DFT results

ScRaNaSi$_{2}$O$_{7}$ in P2$_{1}$/m was studied in r2SCAN meta-GGA, where its energy above hull equals 1 meV/atom, its cohesive energy equals 6.15 eV/atom, its density equals 4.66 g/cm³ and its formation energy with spin-orbit coupling equals -3.167 eV/atom.
V$_{4}$Mg$_{2}$O$_{9}$ in Cc was studied in r2SCAN+U, where its net magnetic moment equals 0.40 μB per atom.
Within r2SCAN+SOC, FeMnZr$_{2}$ in P4/mmm is found to have a magnetic anisotropy constant of 0.59 MJ/m³, a magnetic anisotropy energy of 0.13 meV per magnetic atom, a magnetic anisotropy field of 2.6 T, a magnetic hardness parameter of 1.51, a bound on the energy product of 65 kJ/m³ and a spin magnetisation of 0.57 T.
Within r2SCAN meta-GGA, Au$_{2}$Rb$_{6}$CsO in P1 is found to have an electrons outside the atoms per formula unit of 0.18.
Within r2SCAN meta-GGA, Ti3Co4Zn in R-3m is found to have a lowest optical phonon at the zone centre (negative if imaginary) of 150.2 cm⁻¹.
Within r2SCAN+rVV10, tin sesquiselenide in R$\bar{3}$c is found to have a permittivity at 633 nm (ε1) of 11 and a permittivity at 633 nm (ε2) of 9.5.
Within PET-OMat-S (machine-learned potential), CuRbCl$_{2}$ in P4/nmm is found to have a lowest optical phonon at the zone centre (negative if imaginary) of -40.52 cm⁻¹.
GaZn$_{3}$Sr$_{3}$ in C2/m was studied in r2SCAN meta-GGA, where its elastic constant (C44) equals 20.4 GPa, its elastic constant (C55) equals 13.4 GPa, its elastic constant (C66) equals 20.8 GPa, its elastic constant (C15) equals -0.7 GPa, its elastic constant (C25) equals 2.5 GPa and its elastic constant (C35) equals 3.7 GPa.
a vertical PbO/MoSe$_{2}$ heterostructure of monolayers was studied in r2SCAN+rVV10, where its binding energy equals 13.7 meV/Å², its spacing equals 3.64 Å and its interface dipole equals -0.225 eV.
Within r2SCAN meta-GGA, Ag2CdSiTeS3 in Cm is found to have a largest Pockels coefficient of 5.08 pm/V, a largest n3r of 94.0 pm/V and a largest n3r over the permittivity along the field of 9.47 pm/V.
erbium oxyselenide in P$\bar{3}$m1 (for T = 300 K) was studied in r2SCAN meta-GGA, where its cubic forces at classical thermal displacements percent of harmonic equals 14, its four phonon percent of heat carrying phonons scattering equals 6 and its tunnelling percent of conductivity equals 1.
AlTiSi in Cmcm (spin-orbit: if heavy) was studied in phonons alone in r2SCAN, at 300 K, where its phonon-limited resistivity at 300 K in r2SCAN, with any correction for spin-orbit coupling equals 14.38 μΩ cm and its mean free path of electrons at 300 K in r2SCAN, with any correction for spin-orbit coupling equals 11.7 nm.
SnPd$_{6}$Nb in P4/mmm was studied in r2SCAN meta-GGA, where its computed band gap equals 0.00 eV.
Mg2HfZrN4 in P2/m was studied in TASK, where its hole mass (harmonic mean over directions) equals 0.498 m_e.
Ni$_{2}$CaF$_{6}$ in P$\bar{3}$1m was studied in HSE06 hybrid DFT, where its sizes of the largest moments within atomic spheres (Ni) equals 1.76 μB.
RuNb$_{2}$Ta in P4/mmm was studied in r2SCAN meta-GGA, where its mean Bader charge (Ta) equals 0.06 e, its mean Bader charge (Nb) equals 0.64 e and its mean Bader charge (Ru) equals -1.34 e.
A neutral missing Ni atom (V$_\text{Ni}$) in Ru$_{3}$NiSb$_{8}$ in P2/m (Ni-rich chemical potentials) was studied in r2SCAN meta-GGA, where its formation energy equals 1.72 eV.
Within r2SCAN+rVV10, PdYSb(10$\bar{1}$2) in P6$_{3}$mc is found to have a surface energy of 1.25 J/m².
Within r2SCAN meta-GGA, Ni$_{2}$Sc$_{3}$Si$_{3}$(001) in Cmcm (Sc termination above Ni) is found to have a work function of 3.07 eV.
titanium(III) oxybromide in Pmmn was studied in r2SCAN+U+rVV10, where its volume equals 18.9 Å³ per atom. When TiOBr (Pmmn) is measured, the volume is 18.77 Å³/atom (diffraction).
Within r2SCAN+rVV10 with HSE06 band edges, Pb on Tl's site in Rb3Tl2I5 in C2/m is found to have an emission width at 300 K (hole capture at charge 0) of 0.52 eV.
Within r2SCAN+rVV10, HgMgSe$_{2}$ in Cm is found to have a bulk over shear modulus of 3.50, a longitudinal sound speed of 3.49 km/s, a transverse sound speed of 1.59 km/s, a mean sound speed of 1.79 km/s, a Debye temperature of 177 K and a minimum lattice thermal conductivity of 0.41 W/(m K).
BaNi2TiO6 in P-1 was studied in r2SCAN+U, where its volume equals 11.3 Å³ per atom.
Within r2SCAN+rVV10, TlSe-type GaInTe$_{2}$ is found to have a density of 6.12 g/cm³, a cohesive energy of 3.02 eV/atom and a states at Fermi level of 0.05 per eV per atom.